Calculated properties

formula  space group  case  method  remark  result
Zr3Ir2AuZn3  P-62m  -  r2SCAN  -  reflectance (λ = 450 nm) 54 %; reflectance (λ = 550 nm) 56 %; reflectance (λ = 633 nm) 54 %; reflectance (λ = 650 nm) 53 %
Sr2ZnHfS5  Cmc2_1  -  r2SCAN  -  shear modulus 30.3 GPa; Young's modulus E 76.1 GPa; negative ratio of transverse to axial strain 0.26; mass density 4.69 g cm⁻³; inverse volume compressibility 51.3 GPa; universal anisotropy 0.61
monoclinic hafnium oxide  P2_1/c  calcium–strontium complex (Ca_Hf–Sr_Hf)  r2SCAN  the host may rearrange around Ca_Hf–Sr_Hf(-1); the host may rearrange around Ca_Hf–Sr_Hf(-2)  (1−/2−) charge transition level above the VBM 0.36 eV
AuSbO4  I-4  -  MACE-MPA-0 (machine-learned potential)  doubtful: it relaxed to a cell whose proportions differ from the given one's by over 8%  volume 17 A^3/atom
C10H19NO  P2_1  -  r2SCAN+rVV10  -  O-site V_zz -14.4 ×10²¹ V/m²; η_Q(O) 0.38; magnitude of the O quadrupole coupling constant 8.91 MHz; highest O NQR frequency 2.60 MHz; N-site V_zz -6.89 ×10²¹ V/m²; η_Q(N) 0.33
SrRh2B2  Fddd  conduction electrons  r2SCAN + spin-orbit coupling  The undoped crystal's own electrons and holes change the coefficient by 10 μV/K or more up to 10²¹ per cm³ at 300 K, up to 10²¹ at 600 K and up to 10²¹ at 900 K, and the second set's often at heavier doping and lower temperature too. Those values, of which some even have their sign reversed, hang on the overlap, and on giving electrons and holes the same relaxation time. r2SCAN can close a real gap. HSE06 gives these bands no gap  thermopower at 900 K for a doping level of 1e+18 cm⁻³ 21 μV K⁻¹; thermopower at 900 K for a doping level of 1e+19 cm⁻³ 20 μV K⁻¹; thermopower at 900 K for a doping level of 1e+20 cm⁻³ 19 μV K⁻¹; thermopower at 900 K for a doping level of 1e+21 cm⁻³ -1 μV K⁻¹
Rb2Zn(N3)4  Pca2_1  -  r2SCAN  -  shear modulus 7.6 GPa; Young's modulus E 19.8 GPa; negative ratio of transverse to axial strain 0.29; mass density 2.70 g cm⁻³; inverse volume compressibility 15.2 GPa; universal anisotropy 0.81
scheelite thorium germanate  -  -  HSE06  -  computed direct band gap 6.08 eV
ZnGa2GeN4  Pmn21  temperature: 300, grain: 1000  HSE06  -  κ_ph at 300 K along the most thermally conductive direction, from the BTE at the HSE06 level 95.20 W/(m·K); orientation-averaged phonon thermal conductivity at 300 K excluding phonon-isotope scattering (BTE with the HSE06 hybrid functional) 100.66 W/(m·K); fractional four-phonon scattering rate Γ_4/Γ_tot of heat-carrying phonons at 300 K from the HSE06 Boltzmann transport equation (BTE) 3.2 %; phonon mean-free-path at a normalised accumulated thermal conductivity of 0.5 at 300 K (Peierls–Boltzmann equation, HSE06) 610.9 nm; κ_lat (a axis, 300 K, HSE06 BTE) 90.60 W/(m·K); lattice thermal conductivity κ_b at 300 K from HSE06 BTE calculations 90.92 W/(m·K)
Ba2HgO2Br2  C2/m  uniaxial [001] strain of +1.2%  r2SCAN+D4  -  lowest zone-center optical phonon frequency (negative if imaginary) 63.71 cm-1; average ε_∞ 3.637; static refractive index n(0) averaged over directions 1.907
Pb(111) on W2C(111) (ζ-Fe2N structure)  -  -  r2SCAN+rVV10  -  interfacial work of separation 1.95 J/m^2; work of adhesion (limited to the metal's work of cohesion) 0.93 J/m^2; contact angle 0 degrees; separation between the metal and substrate slabs 1.86 Å
KScIn2Br6  R3  R3 site ordering, fraction of unlike pairs = 80%  MACE-MPA-0 (machine-learned potential)  -  volume 39 A^3/atom
LiBa2Cu3O6  Fmmm  -  r2SCAN  -  number of 5p electrons per barium atom in filled states 5.9; band center ε_5p − E_VBM of occupied Ba states -11.73 eV; number of 3d electrons per copper atom in filled states 9.2; band center ε_3d − E_VBM of occupied Cu states -3.38 eV; number of 2p electrons per oxygen atom in filled states 5.2; band center ε_2p − E_VBM of occupied O states -3.16 eV
ThCuPO  P4/nmm  -  r2SCAN  -  volume-normalized absorption cross section of a small nanosphere in water (400–700 nm) 7.8 μm²/μm³; volume-normalized absorption cross section of a small nanosphere in water (700–1350 nm) 1.4 μm²/μm³
Sc4FeCo3  -  (100)-cut slab, ~9 Å thick ({110} of the parent cubic lattice), outermost Co replaced by Ru  HSE06  -  computed electronic band gap 0.0 eV
ordered AgGa1.5Al0.5  C2/m  -  r2SCAN  -  real permittivity ε′ at 633 nm -23; ε_2 at 633 nm 32
1T-zirconium ditelluride  -  T = 300 K  r2SCAN+rVV10  -  force from third-order IFCs as % of that from second-order IFCs at classical thermal displacements 19; % of heat-carrying phonon scattering from 4ph processes 5; Wigner coherence term as a percentage of total κ_L 1
Tl2Zn3F8  R-3m  -  a hybrid's calculation of manganese's light (HSE06 ΔSCF on r2SCAN+U's structure, scaled to measurement)  -  emission energy E_em of Mn²⁺ 1.977 eV
ZrRh2Bi  I4/mmm  (213) face  PBEsol  -  surface energy σ 1.2 J/m^2
NiPdCuAl  I-4m2  -  r2SCAN  -  reflectance (λ = 450 nm) 58 %; reflectance (λ = 550 nm) 56 %; reflectance (λ = 633 nm) 62 %; reflectance (λ = 650 nm) 63 %
amorphous In66Ga24Sn10 oxide  -  -  r2SCAN+rVV10  a learned potential made the glass; this method failed its lab check; its conductivities tend to be low  Allen–Feldman thermal conductivity κ_AF at T = 100 K 0.454 W/(m·K); Allen–Feldman thermal conductivity κ_AF at T = 150 K 0.599 W/(m·K); Allen–Feldman thermal conductivity κ_AF at T = 200 K 0.698 W/(m·K); Allen–Feldman thermal conductivity κ_AF at T = 250 K 0.766 W/(m·K); Allen–Feldman thermal conductivity κ_AF at T = 400 K 0.870 W/(m·K); Allen–Feldman thermal conductivity κ_AF at T = 500 K 0.900 W/(m·K)
RuTeSe  P213  -  r2SCAN+rVV10  -  mass density 8.61 g cm⁻³; energy relative to the most stable decomposition products 12 meV/atom; cohesive energy 4.44 eV atom⁻¹
C26H32N4O8Zn  P-1  -  r2SCAN+rVV10  -  average atomic basin volume of nitrogen from Bader analysis 10.2 Å³; average atomic basin volume of hydrogen from Bader analysis 5.6 Å³; average atomic basin volume of zinc from Bader analysis 9.2 Å³; average atomic basin volume of carbon from Bader analysis 8.6 Å³; average atomic basin volume of oxygen from Bader analysis 16.6 Å³
Ti5TaFe4  P4/mmm  -  r2SCAN  -  N_3d(E_F) of Ti in states/(eV·Ti atom) 0.36; N_5d(E_F) of Ta in states/(eV·Ta atom) 0.54; N_3d(E_F) of Fe in states/(eV·Fe atom) 0.18
Rh4Pt2Sn2B  I4/mmm  -  r2SCAN  -  unscreened Drude plasma energy 2.58 eV; smallest principal value of unscreened ħω_p 2.33 eV; lowest plasmon frequency 18.11 eV; −Re(ε)/Im(ε) at a wavelength of 633 nm 0.08; solar absorptance α_s (opaque) 39 %; light transmittance τ_v of a 10 nm layer 16 %
Sr2ZnIn8  P4/mmm  -  r2SCAN  -  Im ε_inter at ħω = 3 eV 6.4; Im ε_inter at ħω = 5 eV 3.4
RbTlSb  C2/m  -  HSE06  -  computed electronic band gap E_g with SOC included 0.00 eV
MgCoNi2C  P4/mmm  -  r2SCAN  -  magnetic moment 0.2 μB per atom
Cd6Zn2SSe7  P3m1  neutral sulfur-on-selenium antisite defect (S_Se) (site 1 of 7), 48-atom supercell  HSE06  -  average displacement of first-nearest-neighbor atoms away from the defect site -0.089 Å; max. displacement of host atoms 0.093 Å
Ba2SrLaO4  P2/m  -  r2SCAN  -  stiffness coefficient c11 156 GPa; stiffness coefficient c12 56.6 GPa; stiffness coefficient c13 62.0 GPa; stiffness coefficient c22 158 GPa; stiffness coefficient c23 63.3 GPa; stiffness coefficient c33 149 GPa
rock salt-derived Mg2NbN3  C2/m  -  PBEsol  -  formation energy -1.1 eV atom⁻¹
SrSiVSbO8  P3  -  PET-OMat-S (machine-learned potential)  -  elastic stiffness constant C44 35.63 GPa; Voigt-Reuss-Hill Poisson ratio ν_VRH 0.251; longitudinal wave speed c_L in a polycrystal 4.365 km s⁻¹; polycrystalline transverse sound velocity 2.516 km s⁻¹; Debye temperature Θ_D from the average sound velocity 347.4 K